Task: estimate the r²SCAN+U result for FeO9V3 [P6_3/m].
Answer: theoretical density 2.44 g/cc and energy relative to the most stable decomposition products 32 meV atom⁻¹

Task: estimate the hybrid DFT (HSE06) result for NaBa2H5 [Cccm].
Answer: calculated bandgap 3.94 eV

Q: What does hybrid DFT (HSE06) give for Al4Sb2O9 [P-3c1]?
A: The calculated bandgap is 4.40 eV.

Task: estimate the r²SCAN+U result for La2Mn2O5 [Ima2].
Answer: theoretical density 5.94 g/cc and energy relative to the most stable decomposition products 65 meV atom⁻¹

Q: What does r²SCAN+D4 give for HHf2NbS6 [R3m]?
A: The E_f is -1.44 eV/atom.

In experiments on CW (P-6m2) at ambient pressure, the volume is 10.38 Å³/atom (diffraction).
Task: estimate the DFT (LDA) result for alpha-CW (pressurized to 7.5 GPa).
Answer: cell volume per atom 10.0 Å^3/atom

Task: estimate the DFT (r2SCAN) result for BaCa3O12Zr4 [R3].
Answer: cell volume per atom 13.5 Å^3/atom

Task: estimate the DFT (r2SCAN) result for Ir2B3 [C2/m].
Answer: shear modulus μ 70 GPa and Young modulus 192 GPa

In experiments on unstrained SeZn (zincblende, F-43m), the band gap is 2.7 eV (298 K).
Task: estimate the GW (G0W0@PBE) result for zinc-blende SeZn [F-43m] (-0.8% equibiaxial strain in (001)).
Answer: calculated bandgap 2.40 eV

Task: estimate the PET-MAD-S 1.6 (machine-learned potential) result for zinc-blende GaSb [F-43m].
Answer: cell volume per atom 28.9 Å^3/atom

Q: What does r²SCAN+D4 give for CH3PCl3 [P1]?
A: The theoretical density is 1.67 g/cc.

Q: What does DFT (r2SCAN) give for Be3Ni [I4/mmm]?
A: The theoretical density is 4.26 g/cc, the cohesive energy is 4.30 eV/atom and the total DOS at the Fermi energy is 0.23 per eV per atom.